{"compound": "ordered W0.75Mo0.25Se2", "space_group": "P-6m2", "method": "HSE06", "theoretical band gap [eV]": 1.43}
{"compound": "Br6CeNaRb2", "space_group": "P2_1/c", "method": "r2SCAN+U", "net moment [μB/atom]": 0.10}
{"compound": "Cl2K5NbO4", "space_group": "Amm2", "method": "r2SCAN shifted to the HSE06 gap", "refractive index at long wavelengths": 1.63, "electronic permittivity": 2.65, "refractive index at 589 nm": 1.65, "birefringence at long wavelengths": 0.010, "birefringence at 589 nm": 0.011, "Abbe number": 42}
{"compound": "CdZnSeS", "space_group": "Pna21", "method": "r2SCAN", "net moment [μB/atom]": 0.00}
{"compound": "(10-1)-oriented double perovskite NdO6SbSr2 surface", "system": "O termination above O and O, from the bulk band edges", "method": "HSE06", "remark": "4f levels left out", "surface ionization energy [eV]": 6.64}
{"compound": "Al3SbTe3", "space_group": "Pmm2", "method": "r2SCAN+rVV10", "volume [Å³/atom]": 31.2}
{"compound": "BiCsO2", "space_group": "R-3", "method": "r2SCAN+rVV10", "net moment [μB/atom]": 0.00}
{"compound": "ZnRh2O4", "space_group": "Fd-3m", "method": "r2SCAN", "mean longitudinal polar phonon [meV]": 62}
{"compound": "Nb4W5Mo", "space_group": "P4/mmm", "method": "r2SCAN", "unscreened plasma energy of free electrons [eV]": 7.40, "least unscreened plasma energy over polarisations [eV]": 6.86, "lowest plasmon [eV]": 14.61, "plasmonic quality −ε1/ε2 at 633 nm": 0.15, "sunlight absorbed by an opaque piece [%]": 34, "daylight through a 10 nm film [%]": 19}
{"compound": "MAX-phase CGaV2", "method": "r2SCAN", "rms displacement along one axis at 298 K (V) [Å]": 0.054, "rms displacement along one axis at 298 K (Ga) [Å]": 0.077, "rms displacement along one axis at 298 K (C) [Å]": 0.060}
{"compound": "Pb2Rh", "space_group": "I4/mcm", "method": "PBEsol+DMFT", "largest lasting moment of a d shell in the paramagnet [μB]": 0.069, "largest instantaneous moment of a d shell [μB]": 1.162, "mass enhancement of the quasiparticles": 1.084}
{"compound": "PbCN2 (lead cyanamide)", "space_group": "Pnma", "method": "r2SCAN+rVV10", "mean electron mass [m_e]": 0.51}
{"compound": "GeInY3", "space_group": "Fmm2", "method": "r2SCAN", "magnetisation [T]": 0.025, "spin polarisation at Fermi level [%]": 10}
{"compound": "Y3Sc3RuBi2", "space_group": "P-62m", "method": "r2SCAN+rVV10", "magnetisation [T]": 0.028, "spin polarisation at Fermi level [%]": 37}
{"compound": "CdHg2S2Se", "space_group": "C2", "system": "chlorine incorporated on the selenium sublattice, 1 in every 4 substituted", "method": "r2SCAN+D3(BJ)", "theoretical widest gap near the Fermi level [eV]": 0.442, "theoretical gap between filled and empty levels [eV]": 0.000}
{"compound": "Ca7Ge6La4", "space_group": "C2/m", "method": "r2SCAN", "nearest neighbours (Ca–Ge) [Å]": 2.90, "nearest neighbours (La–Ge) [Å]": 3.20, "nearest neighbours (Ca–Ca) [Å]": 3.21}
{"compound": "MnC4N6 (manganese dicyanamide)", "space_group": "P4_2/mnm", "expt.": "MnC4N6 (Pnnm): ordered moment 4.61 μB (for Mn, neutron powder diffraction)", "method": "PBE0", "remark": "not the ground state", "theoretical widest gap near the Fermi level [eV]": 5.578, "theoretical gap between filled and empty levels [eV]": 5.578, "largest spin moment on one atom [μB]": 4.440}
{"compound": "LiPtZn3", "space_group": "P2_13", "method": "r2SCAN", "volume [Å³/atom]": 13.9}
{"compound": "GaS (gallium(II) sulfide)", "space_group": "P2/m", "system": "temperature: 300", "expt.": "GaS (P63/mmc): thermal conductivity 10 W/(m K) (single crystal, in the basal plane, 295 K, steady-state heat flow)", "method": "HSE06", "lattice thermal conductivity along c at 300 K by the Boltzmann equation in HSE06 [W/(m K)]": 5.58}
{"compound": "amorphous Al2SiO5", "system": "hydrogen in an interstitial position, averaged over sites", "method": "HSE06", "remark": "this method failed its lab check; a learned potential made the glass; HSE06 spreads holes too much in silica", "transition level above valence band (+1/0) [eV]": 5.09, "transition level below conduction band (+1/0) [eV]": 0.65, "transition level above valence band (0/-1) [eV]": 2.64, "transition level below conduction band (0/-1) [eV]": 3.10, "transition level above valence band (+1/-1) [eV]": 3.87, "transition level below conduction band (+1/-1) [eV]": 1.87}
{"compound": "ordered W0.5Mo4.5Ge3", "space_group": "C2", "method": "HSE06", "density of states within about 0.4 eV of the Fermi level [states/eV per atom]": 0.502}
{"compound": "BiGeS5Sr2", "space_group": "Cmc2_1", "method": "r2SCAN+rVV10", "field gradient Vzz (Bi) [×10²¹ V/m²]": -28.7, "field gradient's asymmetry (Bi)": 0.08, "quadrupole coupling size (Bi) [MHz]": 293, "highest NQR line (Bi) [MHz]": 48.7, "field gradient Vzz (Ge) [×10²¹ V/m²]": -7.30, "field gradient's asymmetry (Ge)": 0.52}
{"compound": "ordered BaEuIn0.5Ga1.5Al2", "space_group": "I4mm", "method": "LDA+U+SOC", "net moment [μB/atom]": 1.16}
{"compound": "L12 AgCu3", "method": "r2SCAN", "shear modulus [GPa]": 44, "Young's modulus [GPa]": 119}
{"compound": "C7H6CuMo2N4O7", "space_group": "P-1", "method": "r2SCAN+rVV10", "nearest neighbours (N–H) [Å]": 1.07, "nearest neighbours (C–H) [Å]": 1.08, "nearest neighbours (C–N) [Å]": 1.33, "nearest neighbours (N–N) [Å]": 1.33, "nearest neighbours (O–H) [Å]": 1.56, "nearest neighbours (Mo–O) [Å]": 1.71}
{"compound": "NiPd6V", "space_group": "P4/mmm", "method": "PBEsol+DMFT", "largest lasting moment of a d shell in the paramagnet [μB]": 0.699, "largest instantaneous moment of a d shell [μB]": 2.010}
{"compound": "Rb2SSe2Sn", "space_group": "P-1", "method": "HSE06", "theoretical band gap [eV]": 2.91}
{"compound": "Cu2GeO3", "space_group": "Cc", "method": "HSE06", "theoretical band gap [eV]": 1.55}
{"compound": "WMo15", "space_group": "Cmmm", "method": "r2SCAN", "plasma frequency [eV]": 8.14, "rms Fermi velocity [×10⁵ m/s]": 8.63, "resistivity times mean free path [×10⁻¹⁶ Ω m²]": 6.80, "lowest plasma frequency [eV]": 8.06, "highest plasma frequency [eV]": 8.23, "resistivity times mean free path along best axis [×10⁻¹⁶ Ω m²]": 6.61}
{"compound": "ordered ScPdGa0.5Al1.5", "space_group": "Cm", "method": "r2SCAN", "mean Bader charge (Sc) [e]": 1.56, "mean Bader charge (Pd) [e]": -2.77, "mean Bader charge (Ga) [e]": -0.57, "mean Bader charge (Al) [e]": 1.00}
{"compound": "BaMoO3(SeO3)", "space_group": "P21/c", "method": "r2SCAN", "elastic constant (C11) [GPa]": 90.7, "elastic constant (C12) [GPa]": 45.8, "elastic constant (C13) [GPa]": 32.7, "elastic constant (C22) [GPa]": 113, "elastic constant (C23) [GPa]": 43.8, "elastic constant (C33) [GPa]": 81.7}
{"compound": "BaGe2Rh2", "space_group": "I4/mmm", "method": "r2SCAN", "plasma frequency [eV]": 3.15, "rms Fermi velocity [×10⁵ m/s]": 6.05, "resistivity times mean free path [×10⁻¹⁶ Ω m²]": 31.2, "lowest plasma frequency [eV]": 2.72, "highest plasma frequency [eV]": 3.88, "resistivity times mean free path along best axis [×10⁻¹⁶ Ω m²]": 24.2}